Calculations on GaGe₂Nb₅ [I4/mcm] with DFT (r2SCAN) yield an energy above the convex hull of 0.0 meV/atom, a cohesive energy (E_coh) of 5.87 eV atom⁻¹, a total DOS at the Fermi energy of 0.27 per eV per atom, a γ_bare of 5.04 mJ/(mol K²) and a ρ of 8.35 g/cm³.

With r2SCAN+rVV10, we obtain for BiCuSe₃ [C2/m] an energy above the convex hull of 137 meV/atom, a cohesive energy (E_coh) of 3.12 eV atom⁻¹, a total DOS at the Fermi energy of 0.31 per eV per atom, a γ_bare of 3.65 mJ/(mol K²), a ρ of 6.35 g/cm³ and a formation enthalpy with spin-orbit coupling of -0.122 eV atom⁻¹.

Calculations on YPSe [Pnma] with DFT (r2SCAN) yield an energy above the convex hull of 28 meV/atom, a cohesive energy (E_coh) of 4.97 eV atom⁻¹, a total DOS at the Fermi energy of 0.007 per eV per atom, a γ_bare of 0.048 mJ/(mol K²) and a ρ of 5.16 g/cm³.

Calculations on GeRu₂Zn [P4/mmm] with DFT (r2SCAN) yield an energy above the convex hull of 75 meV/atom, a cohesive energy (E_coh) of 4.61 eV atom⁻¹, a total DOS at the Fermi energy of 0.69 per eV per atom, a γ_bare of 6.52 mJ/(mol K²) and a ρ of 10.55 g/cm³.

Calculations on MgNiAgIn [F-43m] with DFT (r2SCAN) yield an energy above the convex hull of 97 meV/atom, a cohesive energy (E_coh) of 3.03 eV atom⁻¹, a total DOS at the Fermi energy of 0.37 per eV per atom, a γ_bare of 3.52 mJ/(mol K²) and a ρ of 7.69 g/cm³.

With DFT (r2SCAN), we obtain for Zr2Co [C2/m] an energy above the convex hull of 55 meV/atom, a total DOS at the Fermi energy of 0.81 per eV per atom, a γ_bare of 5.73 mJ/(mol K²) and a ρ of 7.14 g/cm³. In experiments on Zr2Co (I4/mcm), the Sommerfeld coefficient is 27.99 mJ/(mol K²) (at a low temperature, by calorimetry).

With DFT (r2SCAN), we obtain for AlPdPt₂Zn₂Zr₃ [Amm2] an energy above the convex hull of 0.0 meV/atom, a cohesive energy (E_coh) of 5.24 eV atom⁻¹, a total DOS at the Fermi energy of 0.53 per eV per atom, a γ_bare of 11.16 mJ/(mol K²), a ρ of 9.82 g/cm³ and a formation enthalpy with spin-orbit coupling of -0.900 eV atom⁻¹.

Calculations on Rh₆SiSn₃Sr [P6̄m2] with DFT (r2SCAN) yield an energy above the convex hull of 0.0 meV/atom, a cohesive energy (E_coh) of 5.08 eV atom⁻¹, a total DOS at the Fermi energy of 0.53 per eV per atom, a γ_bare of 13.8 mJ/(mol K²), a ρ of 9.42 g/cm³ and a formation enthalpy with spin-orbit coupling of -0.635 eV atom⁻¹.

Calculations on Co₂PdS₄ [Fd3̄m] with DFT (r2SCAN) yield an energy above the convex hull of 31 meV/atom, a cohesive energy (E_coh) of 4.10 eV atom⁻¹, a total DOS at the Fermi energy of 0.53 per eV per atom, a γ_bare of 8.82 mJ/(mol K²) and a ρ of 5.40 g/cm³.

Calculations on TaVW₆ [Cmmm] with DFT (r2SCAN) yield an energy above the convex hull of 22 meV/atom, a cohesive energy (E_coh) of 7.63 eV atom⁻¹, a total DOS at the Fermi energy of 0.35 per eV per atom, a γ_bare of 6.48 mJ/(mol K²), a ρ of 17.56 g/cm³ and a formation enthalpy with spin-orbit coupling of -0.067 eV atom⁻¹.

Calculations on Ti2Nb10InSn3 [Pmmm] with DFT (r2SCAN) yield an energy above the convex hull of 27 meV/atom, a cohesive energy (E_coh) of 5.56 eV atom⁻¹, a total DOS at the Fermi energy of 1.31 per eV per atom, a γ_bare of 49.3 mJ/(mol K²), a ρ of 8.37 g/cm³ and a formation enthalpy with spin-orbit coupling of -0.198 eV atom⁻¹.

With DFT (r2SCAN), we obtain for Ga₅La₅Zn₂ [C2/m] an energy above the convex hull of 83 meV/atom, a cohesive energy (E_coh) of 3.64 eV atom⁻¹, a total DOS at the Fermi energy of 0.57 per eV per atom, a γ_bare of 16.0 mJ/(mol K²) and a ρ of 6.37 g/cm³.

With DFT (r2SCAN), we obtain for InPt₆Sc₅ [Immm] an energy above the convex hull of 4 meV/atom, a cohesive energy (E_coh) of 5.94 eV atom⁻¹, a total DOS at the Fermi energy of 0.47 per eV per atom, a γ_bare of 13.2 mJ/(mol K²), a ρ of 11.81 g/cm³ and a formation enthalpy with spin-orbit coupling of -1.186 eV atom⁻¹.

Calculations on La2IrCuAs2O2 [P-4m2] with DFT (r2SCAN) yield an energy above the convex hull of 43 meV/atom, a cohesive energy (E_coh) of 5.74 eV atom⁻¹, a total DOS at the Fermi energy of 0.39 per eV per atom, a γ_bare of 7.44 mJ/(mol K²), a ρ of 8.14 g/cm³ and a formation enthalpy with spin-orbit coupling of -1.955 eV atom⁻¹.

Calculations on BaIn₉Pt₂ [P6/mmm] with DFT (r2SCAN) yield an energy above the convex hull of 99 meV/atom, a cohesive energy (E_coh) of 3.34 eV atom⁻¹, a total DOS at the Fermi energy of 0.40 per eV per atom, a γ_bare of 11.4 mJ/(mol K²), a ρ of 8.38 g/cm³ and a formation enthalpy with spin-orbit coupling of -0.413 eV atom⁻¹.

Calculations on C15b MgNdNi₄ with DFT (r2SCAN) yield an energy above the convex hull of 0.0 meV/atom, a total DOS at the Fermi energy of 0.56 per eV per atom, a γ_bare of 7.98 mJ/(mol K²), a ρ of 7.71 g/cm³ and a total magnetic moment without the 4f contribution of 0.65 μB per formula unit.

With DFT (r2SCAN), we obtain for MgRhZn [Amm2] an energy above the convex hull of 0.0 meV/atom, a cohesive energy (E_coh) of 3.32 eV atom⁻¹, a total DOS at the Fermi energy of 0.24 per eV per atom, a γ_bare of 1.68 mJ/(mol K²) and a ρ of 7.31 g/cm³.

With DFT (r2SCAN), we obtain for Ga₂GePt₈ [C2/m] an energy above the convex hull of 72 meV/atom, a cohesive energy (E_coh) of 5.39 eV atom⁻¹, a total DOS at the Fermi energy of 0.42 per eV per atom, a γ_bare of 10.9 mJ/(mol K²), a ρ of 17.18 g/cm³ and a formation enthalpy with spin-orbit coupling of -0.352 eV atom⁻¹.

With DFT (r2SCAN), we obtain for AuMg₂Ni₂Sc₅ [P4/mbm] an energy above the convex hull of 16 meV/atom, a cohesive energy (E_coh) of 4.03 eV atom⁻¹, a total DOS at the Fermi energy of 0.63 per eV per atom, a γ_bare of 14.8 mJ/(mol K²), a ρ of 4.87 g/cm³ and a formation enthalpy with spin-orbit coupling of -0.414 eV atom⁻¹.

Calculations on Li₂MgS₄Sb [Imma] with DFT (r2SCAN) yield an energy above the convex hull of 51 meV/atom, a cohesive energy (E_coh) of 3.47 eV atom⁻¹, a total DOS at the Fermi energy of 0.25 per eV per atom, a γ_bare of 4.64 mJ/(mol K²), a ρ of 3.27 g/cm³ and a formation enthalpy with spin-orbit coupling of -1.059 eV atom⁻¹.

Calculations on Cu₂F₉InK₃ [C2/m] with r2SCAN+U yield an energy above the convex hull of 54 meV/atom, a total DOS at the Fermi energy of 0.05 per eV per atom, a γ_bare of 1.6 mJ/(mol K²) and a ρ of 4.05 g/cm³.

Calculations on Al₃Co₂Fe₃ [R3m] with DFT (r2SCAN) yield an energy above the convex hull of 112 meV/atom, a cohesive energy (E_coh) of 4.53 eV atom⁻¹, a total DOS at the Fermi energy of 0.31 per eV per atom, a γ_bare of 5.84 mJ/(mol K²) and a ρ of 6.58 g/cm³.

Calculations on CGe₃Tb₅ [P6₃/mcm] with DFT (r2SCAN) yield an energy above the convex hull of 32 meV/atom, a total DOS at the Fermi energy of 0.76 per eV per atom, a γ_bare of 16.11 mJ/(mol K²) and a ρ of 8.31 g/cm³.

With DFT (r2SCAN), we obtain for Ga₇Mg₃Rh₂ [C2/c] an energy above the convex hull of 0.0 meV/atom, a cohesive energy (E_coh) of 3.42 eV atom⁻¹, a total DOS at the Fermi energy of 0.30 per eV per atom, a γ_bare of 8.4 mJ/(mol K²) and a ρ of 6.14 g/cm³.